C6H4BaN2O5 (space group P-1) by r2SCAN+rVV10 => average volume per atom 11 Å³/atom [lab value: volume = 11.75 Å³/atom (295 K, diffraction)]
URbBr6 (space group R-3) by r2SCAN+rVV10 => Br quadrupolar coupling constant CQ (absolute value) 83.3 MHz, Br NQR frequency ν_NQR (highest line) 42.5 MHz
CoNi2Ga (space group P4/mmm) by OFR2 => D(E) averaged from about 0.2 eV below to about 0.2 eV above EF 0.845 states/eV per atom, ⟨vF⟩ 2.170 10⁵ m/s, spin polarization near EF -74.76 %, max. atomic spin moment ms 1.530 μB
palmierite-type V2Ba3O8, hydrogen interstitial defect, at the defect's most favorable μ limit by r2SCAN with HSE06 band edges (remark: further charges may be stable) => defect formation energy at the valence band maximum (q = +1) -2.22 eV, defect formation energy at the valence band maximum (q = 0) 1.87 eV, defect formation energy at the valence band maximum (q = -1) 6.35 eV
ZnCd2MgSe4 (space group I-4) by r2SCAN+rVV10 and r2SCAN => wavenumber ν̃ of the most intense IR line 283 cm-1, IR intensity of the most intense mode 410 km/mol, total infrared intensity 1528 km/mol, highest polar LO phonon frequency 313 cm-1
CrNiAgF6 (space group P-31c) by r2SCAN+U and HSE06 => wavenumber ν̃ of the most intense IR line 505 cm-1, IR intensity of the most intense mode 744 km/mol, total infrared intensity 2085 km/mol, highest polar LO phonon frequency 592 cm-1
Ca4Pt7Ge6 (space group Im-3m) by r2SCAN meta-GGA => reflectivity at 450 nm 49 %, reflectivity at 550 nm 61 %, reflectivity at 633 nm 54 %, reflectivity at 650 nm 53 %
Ga0.25In0.75As/AlSb, (110) orientation, at the in-plane lattice constant of GaSb by HSE06+SOC => electron barrier from Ga0.25In0.75As into AlSb 1.48 eV, hole barrier from Ga0.25In0.75As into AlSb -0.166 eV, calculated band gap Eg of Ga0.25In0.75As 0.118 eV, calculated band gap Eg of AlSb 1.43 eV
MgAu4Al (space group C2/m), (20-1) surface, ending in half a plane of Au over Mg and, on the other side, ending in half a plane of Au over Au and Al by r2SCAN meta-GGA => average surface energy 1.18 J m-2, tensile surface stress averaged over both faces and all in-plane directions 1.3 N/m
Au4CaBa5 (space group C2/m) by r2SCAN meta-GGA => bulk modulus 20 GPa
Ge5Si11 (space group P1) by HSE06+SOC => undoped Seebeck coefficient at 600 K in the density-of-states scattering model 122 μV K⁻¹, undoped Seebeck coefficient at 900 K in the density-of-states scattering model 87 μV K⁻¹
HfZrAu6 (space group C2/m) by r2SCAN meta-GGA => Zr quadrupolar coupling constant CQ (absolute value) 17.2 MHz, Zr NQR frequency ν_NQR (highest line) 5.12 MHz
LaPd3(111) deposited on hexagonal BN(0001) by r2SCAN+rVV10 (remark: this method failed a lab check: work of separation) => work of separation (WoS) 0.512 J m-2
a-Te29As27S27Se17 by r2SCAN+rVV10 (remark: a learned potential made the glass) => cv (harmonic, 100 K) 0.216 kJ/(kg K), cv (harmonic, 150 K) 0.256 kJ/(kg K), cv (harmonic, 200 K) 0.277 kJ/(kg K), cv (harmonic, 250 K) 0.289 kJ/(kg K), cv (harmonic, 300 K) 0.296 kJ/(kg K), cv (harmonic, 400 K) 0.304 kJ/(kg K)
Ba2ZrTiO6 (space group Fm-3m) by r2SCAN meta-GGA => shear modulus 108 GPa, modulus of elasticity 267 GPa, Poisson's ratio ν 0.24, crystallographic density Dx 6.16 g/cm³, bulk modulus −V(∂P/∂V) 172 GPa, elastic anisotropy index Aᵁ 0.00
Ta2Ba5O9Cl2 (space group P63/mmc) by r2SCAN meta-GGA => bulk modulus 55 GPa